Simulation summary

compound  symmetry  theory  remark  result  experiment
LiCu6O8F  R3m  r2SCAN  -  largest atomic moment 0.23 μB; magnetisation 0.13 T; size of the spin polarisation at Fermi level 86 %; lead of parallel spins over the best other order 6.1 meV per magnetic atom  -
Fe2VO5  C2/c  r2SCAN+U  -  largest atomic moment 3.96 μB; magnetisation 0.00 T; lead of parallel spins over the best other order -71 meV per magnetic atom  -
Dy6NpO12  R-3  r2SCAN  4f moments left out; the magnetic order is undecided  largest atomic moment 1.02 μB; magnetisation 0.04 T; lead of parallel spins over the best other order 0.0 meV per magnetic atom  -
trivanadium heptaoxide (V3O7)  I4/mmm  r2SCAN  the magnetic order is undecided  largest atomic moment 0.82 μB; magnetisation 0.10 T; size of the spin polarisation at Fermi level 89 %; lead of parallel spins over the best other order 1 meV per magnetic atom  -
Ni2In2O5  C2/c  r2SCAN+U  -  largest atomic moment 1.66 μB; magnetisation 0.00 T; lead of parallel spins over the best other order -40 meV per magnetic atom  -
Ni2Pt3  P-1  r2SCAN  -  largest atomic moment 1.05 μB; magnetisation 0.49 T; size of the spin polarisation at Fermi level 58 %; lead of parallel spins over the best other order 33 meV per magnetic atom  -
Fe3Pd4  C2/m  r2SCAN  -  largest atomic moment 3.29 μB; magnetisation 1.26 T; size of the spin polarisation at Fermi level 54 %; lead of parallel spins over the best other order 19 meV per magnetic atom  -
MnPtF6  R-3  r2SCAN  -  largest atomic moment 4.07 μB; magnetisation 0.00 T; lead of parallel spins over the best other order -14 meV per magnetic atom  -
YTiN  P4/nmm  r2SCAN  -  largest atomic moment 0.50 μB; magnetisation 0.00 T; size of the spin polarisation at Fermi level 0.00 %; lead of parallel spins over the best other order -29 meV per magnetic atom  -
MnFe8  Fmmm  r2SCAN  -  largest atomic moment 3.10 μB; magnetisation 0.00 T; size of the spin polarisation at Fermi level 0.00 %; lead of parallel spins over the best other order -6 meV per magnetic atom  -
NaLa7Ni8O16(O2)8  P-1  r2SCAN+U  the magnetic order is undecided  largest atomic moment 0.92 μB; magnetisation 0.00 T; size of the spin polarisation at Fermi level 0.00 %; lead of parallel spins over the best other order -2.6 meV per magnetic atom  -
CuNbO3F  P-1  r2SCAN  -  largest atomic moment 0.70 μB; magnetisation 0.00 T; lead of parallel spins over the best other order -7 meV per magnetic atom  -
MnPo  P4/nmm  r2SCAN+rVV10  -  largest atomic moment 4.27 μB; magnetisation 0.00 T; lead of parallel spins over the best other order -309 meV per magnetic atom  -
cubic Laves phase ZrCo2  -  r2SCAN  -  largest atomic moment 1.39 μB; magnetisation 0.56 T; size of the spin polarisation at Fermi level 33 %; lead of parallel spins over the best other order 47 meV per magnetic atom  -
Nb4Fe5Ni2Si  C2/m  r2SCAN  -  largest atomic moment 2.44 μB; magnetisation 0.00 T; size of the spin polarisation at Fermi level 0.00 %; lead of parallel spins over the best other order -58 meV per magnetic atom  -
Ba2MoN2  P-6  r2SCAN  -  largest atomic moment 0.38 μB; magnetisation 0.00 T; lead of parallel spins over the best other order -8 meV per magnetic atom  -
FeCuAsI  P2_1  r2SCAN+rVV10  -  largest atomic moment 2.72 μB; magnetisation 0.00 T; size of the spin polarisation at Fermi level 0.00 %; lead of parallel spins over the best other order -78 meV per magnetic atom  -
Li7W5O16  P1  r2SCAN+U+rVV10  -  largest atomic moment 0.40 μB; magnetisation 0.00 T; lead of parallel spins over the best other order -2 meV per magnetic atom  -
AgAu(OH)2  P1  r2SCAN+rVV10  -  largest atomic moment 0.16 μB; magnetisation 0.00 T; size of the spin polarisation at Fermi level 22 %; lead of parallel spins over the best other order 15 meV per magnetic atom  -
Y6C2N  C2/m  r2SCAN  -  largest atomic moment 0.04 μB; magnetisation 0.06 T; size of the spin polarisation at Fermi level 3 %  -
NaCo2O4  I4_1/amd  r2SCAN+U  -  largest atomic moment 1.06 μB; magnetisation 0.00 T; lead of parallel spins over the best other order -2 meV per magnetic atom  Na0.5CoO2 (alloy, Pmmn): ordered moment 0.34 μB (for Co, Co1 site (larger moment), low temperature, neutron diffraction)
Mg2MnRuN4  I-4  r2SCAN  -  largest atomic moment 3.26 μB; magnetisation 0.35 T; size of the spin polarisation at Fermi level 62 %; lead of parallel spins over the best other order 21 meV per magnetic atom  -
BiCu3O6  Cmmm  r2SCAN  -  largest atomic moment 0.87 μB; magnetisation 0.42 T; size of the spin polarisation at Fermi level 96 %; lead of parallel spins over the best other order 14 meV per magnetic atom  -
iron germanium telluride (Fe3GeTe2)  P6_3/mmc  r2SCAN+rVV10  -  largest atomic moment 2.77 μB; magnetisation 0.69 T; size of the spin polarisation at Fermi level 35 %; lead of parallel spins over the best other order 5 meV per magnetic atom  ordered moment 1.625 μB (for Fe, saturation moment per Fe at 0 K), saturation moment per atom 0.7391 μB (2 K, vibrating-sample magnetometry)